First-principles data

compound & space group & case & functional & remark & atomic volume [Å^3/atom] & lab value \\
\hline
α-Pt2Si & - & - & DFT-r2SCAN & - & 15.4 & volume = 15.49 Å³/atom (diffraction) \\
La2GaN3 & C2/c & - & DFT-r2SCAN & - & 15.6 & - \\
TiCdMg2 & P4/mmm & - & DFT-HSE06 & - & 19.7 & - \\
NaLa2TaS3O3 & Pc & - & DFT-r2SCAN & - & 19.6 & - \\
Mg3Au2Ge & P4/mmm & - & DFT-r2SCAN & - & 18.0 & - \\
Mg2Sc2Te5 & Cm & - & r2SCAN+rVV10 & - & 29.7 & - \\
hexagonal Mn3Ge & P63/mmc & +0.8% isotropic strain within the (0001) plane & DFT-PBEsol & - & 11.6 & - \\
Cu2CoAl3 & P4/mmm & - & DFT-PBEsol & - & 12.4 & - \\
Zr3CoAl3Si2 & P-62m & - & DFT-r2SCAN & - & 16.4 & - \\
In4Al2P3Sb2As & R3 & - & DFT-PBEsol & - & 26.8 & - \\
LiMnAs & P4/nmm & - & DFT-PBEsol & not the ground state & 15.0 & - \\
CaBiAsO6 & P312 & -1% isotropic strain within the (11-20) plane & DFT-PBEsol & - & 12.9 & - \\
Cu3MgFe2O8 & R-3m & - & DFT-r2SCAN & - & 10.1 & - \\
TaW2MoP4 & P3m1 & - & DFT-r2SCAN & - & 14.8 & - \\
ordered Co3Si0.5Ge1.5 & Cm & under uniaxial strain of -1.2% in the [001] direction & DFT-PBEsol & - & 12.1 & - \\
CsNaSe & P4/nmm & - & r2SCAN+rVV10 & - & 32.8 & volume = 33.56 Å³/atom (diffraction) \\
Cs2Sr2PAs & P4mm & - & rMS-RPBEl & - & 42.7 & - \\
Cs2TlMoF6 & Fm-3m & - & r2SCAN+U & - & 20.9 & volume = 20.72 Å³/atom (diffraction) \\
CaCrO4 & I41/a & - & DFT-r2SCAN & - & 12.3 & CaCrO4 (I41/amd): volume = 13.89 Å³/atom (diffraction) \\
MgB2SeS3 & Cm & +2.25% isotropic strain within the (100) plane & DFT-PBEsol & - & 18.1 & - \\
MgCd2Hg2Te5 & I-4m2 & under uniaxial strain of +2% in the [001] direction & DFT-PBEsol & - & 34.5 & - \\
SrPd2P4 & I4/mmm & - & r2SCAN-L & - & 19.7 & - \\
MoNb3C2N2 & P3m1 & - & DFT-r2SCAN & - & 10.9 & - \\
L21 ScCo2Sn & - & +3% isotropic strain within the (001) plane & PET-OMat-S (machine-learned potential) & - & 15.5 & unstrained ScCo2Sn (Fm-3m): volume = 14.81 Å³/atom (diffraction) \\
MgCo2In & P4/mmm & - & DFT-PBEsol & - & 13.8 & - \\
ZrNbN2 & C2/m & - & r2SCAN-L & - & 11.4 & - \\
InAl2NAs2 & P3m1 & +1.5% isotropic strain within the (0001) plane & DFT (LDA) & - & 20.1 & - \\
BaHBr2 & Pm & - & PET-OMAD-S+D3(BJ) (machine-learned potential) & - & 27.5 & - \\
ordered Ta0.5Nb1.5Ni & Amm2 & -1.6% isotropic strain within the (100) plane & r2SCAN+SOC & - & 15.3 & - \\
Pd5SbSe2 & I4/mmm & - & r2SCAN+rVV10 & - & 18.3 & - \\
BaSrTe2O8 & P-3m1 & - & DFT (LDA) & - & 19.4 & - \\
rock-salt BaS & Fm-3m & - & BLYP & - & 34.9 & volume = 32.58 Å³/atom (diffraction) \\